TaW<sub>7</sub>(101) (space group P4/mmm, #123) (outermost layer a half layer of W, subsurface 2 W and 2 W) was studied in r2SCAN meta-GGA, where its work function φ equals 4.14 eV.
Ga<sub>7</sub>AlTeSe<sub>7</sub> (space group P3m1, #156) (at 1 GPa) was studied in rev-vdW-DF2, where its mean atomic volume equals 24.9 Å^3/atom.
Within r2SCAN meta-GGA, BeZnGe<sub>2</sub>As<sub>4</sub> (space group I-4, #82) is found to have a crystallographic density D<sub>x</sub> of 5.10 g/cm^3, a ΔE vs. competing phases of 9 meV/atom and a crystal binding energy relative to isolated atoms of 3.29 eV per atom.
Within r2SCAN+rVV10, C16H18Cl2N2O10Pd (space group P-1) is found to have an effective mass of electrons of 4.40 m_0.
Within r2SCAN+rVV10 shifted to the HSE06 gap, C<sub>9</sub>H<sub>18</sub>O<sub>5</sub> (space group P2<sub>1</sub>, #4) is found to have a lowest photon energy with direct absorption coefficient α<sub>dir</sub> ≥ 1 μm⁻¹ of 6.97 eV, a calculated blueshift of the absorption onset from the bandgap of 0.16 eV, a lowest photon energy with direct absorption coefficient α<sub>dir</sub> ≥ 10 μm⁻¹ of 8.01 eV, a direct absorption coefficient at 589 nm of 0.00 per μm and a maximum theoretical PV efficiency for a 0.5-micrometer-thick absorber (direct absorption only) of 0.0 %.
Within r2SCAN meta-GGA, AuBi(110) (space group Fm-3m, #225) (18.6 Å thick) is found to have a N(E) within ~0.2 eV of E<sub>F</sub> of 0.476 states/eV per atom.
Experimentally, AmI2 (P21/c) has a volume of 41.68 Å³/atom (diffraction). Within r2SCAN+rVV10, AmI2 (space group P21/c) is found to have a mean atomic volume of 39.0 Å^3/atom.
HfV<sub>2</sub>N (space group P4/nmm, #129) was studied in DFT (PBEsol), where its N(E) within ~0.2 eV of E<sub>F</sub> equals 0.833 states/eV per atom.
Within r2SCAN meta-GGA, Li2Mg3PaSe6 (space group C2/m) is found to have a net magnetic moment μ of 0.00 Bohr magnetons per atom.
Cs<sub>2</sub>LaLuS<sub>4</sub> (space group P-3m1, #164) was studied in HSE06 hybrid DFT, where its calculated band-gap energy equals 3.10 eV.
LaYTe<sub>3</sub> (space group Cmcm, #63) was studied in r2SCAN+rVV10, where its root-mean-square displacement of tellurium atoms along a at 298 K equals 0.100 Å, its root-mean-square displacement of tellurium atoms along b at 298 K equals 0.107 Å and its √⟨u_c²⟩ of Te at 298 K equals 0.115 Å.
CaSb<sub>2</sub>F<sub>8</sub>(110) (space group C2/m, #12) (outermost layer F, subsurface F and Sb) was studied in r2SCAN+rVV10, where its surface energy σ equals 0.38 J/m^2.
NaNpO(PO4) (space group C2/c) was studied in r2SCAN meta-GGA, where its energy above hull (E<sub>hull</sub>) equals 21 meV/atom, its crystal binding energy relative to isolated atoms equals 5.76 eV per atom, its crystallographic density D<sub>x</sub> equals 5.34 g/cm^3 and its ΔH<sub>f</sub> (incl. SOC) equals -2.884 eV per atom.
Within r2SCAN meta-GGA, Sr<sub>2</sub>Pd<sub>3</sub>Sb (space group R-3m, #166) is found to have a real permittivity ε′ at 633 nm of -2.9 and an ε<sub>2</sub> at 633 nm of 12.
Within r2SCAN meta-GGA, YCu<sub>2</sub>O<sub>4</sub> (space group C2/c, #15) is found to have a vibrational Helmholtz energy A<sub>vib</sub> at 50 K of 65 meV/atom, a vibrational Helmholtz energy A<sub>vib</sub> at 100 K of 64 meV/atom, a vibrational Helmholtz energy A<sub>vib</sub> at 200 K of 56 meV/atom, a vibrational Helmholtz energy A<sub>vib</sub> at 298 K of 41 meV/atom, a vibrational Helmholtz energy A<sub>vib</sub> at 600 K of -43 meV/atom and a vibrational Helmholtz energy A<sub>vib</sub> at 1000 K of -209 meV/atom.
CuMnGaS3 (space group Cm) was studied in r2SCAN meta-GGA, where its mean atomic volume equals 19.5 Å^3/atom.
Within r2SCAN meta-GGA, TiV<sub>5</sub>W<sub>4</sub> (space group P4/mmm, #123) is found to have an average Bader volume of Ti of 12.6 Å³, an average Bader volume of V of 11.4 Å³ and an average Bader volume of W of 19.2 Å³.
Ag<sub>3</sub>VSe<sub>2</sub>S<sub>2</sub> (space group Cmm2, #35) was studied in r2SCAN+rVV10 and r2SCAN, where its elastic constant C<sub>44</sub> equals 5.0 GPa, its elastic constant C<sub>55</sub> equals 4.1 GPa and its elastic constant C<sub>66</sub> equals 17.5 GPa.
Ag<sub>2</sub>Al<sub>2</sub>S<sub>3</sub>Se (space group C2, #5) was studied in r2SCAN meta-GGA, where its ε<sub>s</sub> equals 7.9.
Within r2SCAN meta-GGA, Y3SbO7 (space group P-1) (at 300 K) is found to have a frequency at 50% cumulative lattice thermal conductivity of 55 cm-1 and a frequency at 90% cumulative lattice thermal conductivity of 183 cm-1.
Within SOGGA, TaRuCoNi (space group Pmmm, #47) is found to have a minimum optical phonon frequency ω<sub>min</sub> at the Γ point (imaginary modes negative) of 149.4 cm-1.
Within r2SCAN meta-GGA, CoRhZnSn (space group F-43m, #216) is found to have a small-sphere absorption in water over the 400–700 nm range of 22 μm²/μm³ and a small-sphere absorption in water over the 700–1350 nm range of 5.4 μm²/μm³.
Within r2SCAN meta-GGA, In<sub>4</sub>GaAs<sub>2</sub>Sb<sub>3</sub>(100) (space group Imm2, #44) (8.9 Å thick) is found to have a surface electron affinity of 3.92 eV.
TiFeNiGa (space group F-43m) was studied in r2SCAN meta-GGA, where its volume dependence of the magnetic moment, ∂ln m/∂ln V equals 2.21 and its K equals 167 GPa.
Within r2SCAN meta-GGA, RbInP<sub>2</sub>O<sub>7</sub> (space group P2<sub>1</sub>/c, #14) is found to have a square root of the per-axis mean-square displacement (MSD) of Rb at 0 K of 0.053 Å, a square root of the per-axis mean-square displacement (MSD) of In at 0 K of 0.034 Å, a square root of the per-axis mean-square displacement (MSD) of P at 0 K of 0.042 Å and a square root of the per-axis mean-square displacement (MSD) of O at 0 K of 0.063 Å.
Within r2SCAN+U, Ni<sub>2</sub>MnSbO<sub>6</sub> (space group P1, #1) is found to have a closest Mn–O contact distance of 1.91 Å, a closest Sb–O contact distance of 1.93 Å and a closest Ni–O contact distance of 2.00 Å.
Sr<sub>4</sub>PdO<sub>6</sub> (space group R-3c, #167) was studied in r2SCAN meta-GGA, where its ab-plane hole mass equals 2.3 m_0 and its hole effective mass along the c axis equals 1.7 m_0.
Measurements on BP (F-43m) find a band gap of 2.0 eV (adamantine, 300 K). Within r2SCANh, zinc-blende BP is found to have a calculated band-gap energy of 1.92 eV.
CsRbCu<sub>2</sub>F<sub>6</sub> (space group I422, #97) was studied in PBEsol+DMFT, where its largest long-lived d-shell local moment in the paramagnetic state equals 0.955 Bohr magnetons and its largest instantaneous d-shell moment m<sub>inst</sub> equals 0.982 Bohr magnetons.
Within r2SCAN meta-GGA, W<sub>2</sub>N<sub>3</sub> (space group P6<sub>3</sub>22, #182) is found to have a crystallographic density D<sub>x</sub> of 12.62 g/cm^3, a crystal binding energy relative to isolated atoms of 6.62 eV per atom and a Fermi-level density of states of 0.027 per eV per atom.
Within r2SCAN meta-GGA, SnSi<sub>2</sub> (space group Pmna, #53) (+1% uniaxial deformation along [010]) is found to have a unit cell dimension a of 4.026 Å, a unit-cell edge length b of 12.67 Å, a lattice parameter c of 5.697 Å, a crystallographic density D<sub>x</sub> of 3.996 g/cm^3, an average nearest-neighbor distance ⟨d<sub>NN</sub>⟩ of 2.446 Å and a shortest bond length from Sn to its first coordination sphere of 2.596 Å.
Within r2SCAN meta-GGA, cementite-type Pd<sub>3</sub>P(021) is found to have a work function φ of 4.90 eV.